{"compound": "AsCeNNi", "space_group": "P4/nmm, tetragonal", "method": "DFT-r2SCAN", "bulk resistivity at room temperature [μΩ cm]": 57.6}
{"compound": "RuIrAgCu", "space_group": "P3m1", "method": "DFT-PBEsol", "bulk resistivity at room temperature [μΩ cm]": 13.2}
{"compound": "IrSbTh", "space_group": "P6_3mc, hexagonal", "method": "DFT-r2SCAN", "bulk resistivity at room temperature [μΩ cm]": 79.0}
{"compound": "hcp Mg", "space_group": "P63/mmc", "system": "+1.5% biaxial strain in the (0001) plane, other dimensions held", "method": "DFT-r2SCAN", "bulk resistivity at room temperature [μΩ cm]": 4.4, "lab value": "unstrained Mg (hexagonal, P63/mmc): resistivity = 4.45 μΩ cm (298 K)"}
{"compound": "γ′-Co3Ta", "system": "under uniaxial strain of +2% in the [001] direction, other dimensions fixed", "method": "DFT-PBEsol", "bulk resistivity at room temperature [μΩ cm]": 12.9}
{"compound": "CHfNZr", "space_group": "P3m1, trigonal", "method": "DFT-r2SCAN", "bulk resistivity at room temperature [μΩ cm]": 29.4}
{"compound": "AlB2-type B2Y", "space_group": "P6/mmm, hexagonal", "system": "-1.2% equibiaxial strain in (0001)", "method": "DFT-PBEsol", "bulk resistivity at room temperature [μΩ cm]": 12.4, "lab value": "unstrained B2Y (P6/mmm): resistivity = 39 μΩ cm (300 K)"}
{"compound": "AuIn2", "space_group": "Fm-3m, cubic", "system": "external pressure of 4 GPa", "method": "DFT-PBEsol", "bulk resistivity at room temperature [μΩ cm]": 6.3, "lab value": "AuIn2 (Fm-3m) at ambient pressure: resistivity = 6.3 μΩ cm (273 K)"}